DFT results

| formula | space group | system | method | remark | ω_max(Γ) [cm⁻¹] | lab value |
|---|---|---|---|---|---|---|
| Zn3PbS2Te2 | R3m | with the lattice vectors of CdZn3S2Te2 | DFT (r2SCAN) | without LO-TO splitting | 333 | - |
| Sc2SbS | R3m | - | DFT (PBEsol) | without LO-TO splitting | 327 | - |
| Sn2Ag2Sr | I4/mmm | - | DFT (r2SCAN) | without LO-TO splitting | 167 | - |
| Al3CuRu2 | P4/mmm | - | SevenNet-l3i5 (machine-learned potential) | without LO-TO splitting | 387 | - |
| Al3Ag | Pmmm | with the lattice vectors of NiAl3 | PET-OMAD-S (machine-learned potential) | without LO-TO splitting | 414 | - |
| Ni3CaSb2 | C2/m | - | DFT (PBEsol) | without LO-TO splitting | 293 | - |
| In5As2Sb3 | Imm2 | (001) biaxial strain, ε_∥ = -4.5%, ε_⊥ = 0 | PET-OMat-S (machine-learned potential) | without LO-TO splitting | 225 | - |
| Zn2CdMgO4 | Cmmm | applied [010]–[001] shear of +1.5% | SevenNet-0 (machine-learned potential) | without LO-TO splitting | 527 | - |
| Sr2P2O7 | C2/m | applied [001]–[010] shear of +3.38% | r2SCAN+D4 | without LO-TO splitting | 1109 | - |
| γ-PbCsI3 | - | - | hybrid DFT (HSE06) | without LO-TO splitting | 115 | - |
| In4TiSc3 | I4/mmm | - | SevenNet-l3i5 (machine-learned potential) | without LO-TO splitting | 213 | - |
| FeBa12Si3S20 | Pm | - | r2SCAN+rVV10 | without LO-TO splitting | 562 | - |
| AlW2 | P-3m1 | - | hybrid DFT (HSE06) | without LO-TO splitting | 312 | - |
| PtSnHfSe6 | R3 | biaxially strained by +2.4% in the (0001) plane | PET-OMat-S+D3(BJ) (machine-learned potential) | without LO-TO splitting | 212 | - |
| ZnCd3O4 | Pmn21 | - | DFT (r2SCAN) | without LO-TO splitting | 513 | - |
| SnGe2STe2 | P-3m1 | - | PET-MAD-S 1.6 (machine-learned potential) | without LO-TO splitting | 185 | - |
| CdS | R3m | - | DFT (PBEsol) | without LO-TO splitting | 294 | CdS (F-43m): highest zone-centre phonon 246 cm⁻¹ (film, 4.1 nm, 100 K, in situ resonant Raman) |
| InRhIrTi | I-4m2 | - | hybrid DFT (HSE06) | without LO-TO splitting | 247 | - |
| InZnAgSe3 | Cm | - | r2SCAN+rVV10 | without LO-TO splitting | 234 | - |
| IrBa2 | P63mc | - | PET-OMat-S (machine-learned potential) | without LO-TO splitting | 108 | - |
| NbTaAs2 | Imm2 | biaxially strained by -1.2% in the (001) plane | DFT (r2SCAN) | without LO-TO splitting | 272 | - |
| MoTa2CN2 | Pm | - | MACE-MPA-0 (machine-learned potential) | doubtful: it relaxed to a cell whose proportions differ from the given one's by over 8%; without LO-TO splitting | 481 | - |
| Al2NiSc | Cmcm | - | DFT (r2SCAN) | without LO-TO splitting | 381 | - |
| MgYAlSn2 | P3m1 | - | hybrid DFT (HSE06) | without LO-TO splitting | 258 | - |